We ran HSE06@PBE on ordered AlSe0.5S0.5 in R3m and found that its calculated smallest direct gap is 3.166 eV.

We ran r2SCAN0 on ordered Na0.5Li0.5BF4 in P-4n2 and found that its calculated band gap is 11.76 eV.

When SbBO3 in Cc is calculated with r2SCAN+D4, the calculated band gap is 4.18 eV.

When LiTlMoO4 in P63 is calculated with DFT (r2SCAN), the density is 4.92 g/cm³, the energy above competing phases is 2 meV/atom and the cohesive energy is 4.94 eV/atom.

We ran DFT (r2SCAN) on beta-Sn in I41/amd ((001) plane strained biaxially by +1.5%) and found that its lowest optical phonon at the zone centre (negative if imaginary) is 44.94 cm⁻¹.

We ran DFT (LDA) on antifluorite Mg2Ge (at a pressure of 3 GPa) and found that its volume is 20.2 Å³/atom.

When ScCo4Si2 in P42/mnm (spin-restricted) is calculated with DFT (r2SCAN), the density is 6.58 g/cm³, the cohesive energy is 5.04 eV/atom and the states at Fermi level is 0.62 per eV per atom.

We ran r2SCAN+rVV10 on CsTlY2Se4 in P2/m and found that its density is 5.68 g/cm³ and its cohesive energy is 4.64 eV/atom.

We ran DFT-PBEsol on NaAsSeTe in R3m and found that its lowest optical phonon at the zone centre (negative if imaginary) is 91.97 cm⁻¹.

We ran rev-vdW-DF2 on K2PdBr6 in Fm-3m and found that its volume is 29.7 Å³/atom.

We ran PET-OMAD-S (machine-learned potential) on NbVIr6 in Fm-3m and found that its transverse speed of sound in a polycrystal is 3.260 km/s and its elastic Debye temperature is 444.9 K.

We ran DFT (r2SCAN) on CaCoAs in Pnma and found that its density is 4.99 g/cm³, its cohesive energy is 3.92 eV/atom and its states at Fermi level is 0.073 per eV per atom.

We ran rev-vdW-DF2 on AlGe2Br4F3 in P-6m2 and found that its density is 3.81 g/cm³ and its states at Fermi level is 0.077 per eV per atom.

When Li4SeS in R-3m (1 + 1 superlattice) is calculated with DFT-PBEsol, the volume is 16.3 Å³/atom.

We ran DFT-PBEsol on lonsdaleite Si ((0001) plane strained biaxially by -1.5%) (remark: doubtful) and found that its static dielectric constant is 13.4. As measured, unstrained Si (phase not stated) has a static permittivity of 12 (77 K).

We ran DFT (r2SCAN) on TlCrS2 in R-3m and found that its density is 6.41 g/cm³, its energy above competing phases is 17 meV/atom and its cohesive energy is 3.70 eV/atom.

When Al3P2As in P3m1 is calculated with DFT-PBEsol, the lowest optical phonon at the zone centre (negative if imaginary) is 74.86 cm⁻¹, the mean electronic relative permittivity is 8.703, the mean linear thermal expansion coefficient at 300 K is 3.035 10⁻⁶/K, the thermal expansion coefficient across the c axis at 300 K is 2.959 10⁻⁶/K, the thermal expansion coefficient along the c axis at 300 K is 3.187 10⁻⁶/K and the mean Grüneisen parameter at 300 K is 0.450.

We ran DFT-PBEsol on Mo2ZrTiN4 in P4mm and found that its formation energy is -1.07 eV/atom.

We ran DFT-PBE on Li2PdCd in Fm-3m and found that its volume is 15.5 Å³/atom.

When ZnMnV4O8 in I-4 is calculated with r2SCAN+U, the formation energy is -2.38 eV/atom.

When KNa3HgO3 in P4/nmm is calculated with DFT (r2SCAN), the magnetic moment is 0.00 μB/atom.

We ran r2SCAN, from the Fermi surface on TcRu3Ge4 in P21 and found that its mean plasma frequency is 1.79 eV.

We ran DFT (r2SCAN) on Rb2AgCuF6 in Fm-3m and found that its magnetisation is 0.00 T and its lead of parallel spins over the best other order is -51.9 meV per magnetic atom.

When Li6Pt7Al16 in Fm-3m is calculated with r2SCAN, from the optical spectrum, the plasma energy of the free electrons is 3.84 eV.

When rock-salt ScSe in Fm-3m is calculated with DFT-PBEsol (remark: doubtful), the resistivity at 300 K is 49.8 μΩ cm.

We ran DFT-PBEsol on tetragonal Pt2Si ((001) plane strained biaxially by +3%) and found that its lowest optical phonon at the zone centre (negative if imaginary) is 157.7 cm⁻¹.

We ran r2SCAN+rVV10 on a 2D slab of orthorhombic PdS2 in Pbca (2 ML) and found that its cleavage energy is 0.45 J/m2.

When ordered HgSe0.25S0.75 in P-43m is calculated with DFT (r2SCAN), the calculated band gap is 0.00 eV.

When La2SbI2 in P-3m1 is calculated with r2SCAN+D4, the magnetic moment is 0.00 μB/atom.

We ran WC on Rb in Im-3m (-0.8% biaxial strain in the (001) plane) and found that its calculated band gap is 0.00 eV. When unstrained Rb (Im-3m) is measured, the band gap is 0 eV (a metal, no gap).

When BaCo2Ga9 in P6/mmm is calculated with DFT (r2SCAN), the formation energy is -0.34 eV/atom.

When ScVRe in Imma is calculated with DFT (r2SCAN), the formation energy is -0.22 eV/atom.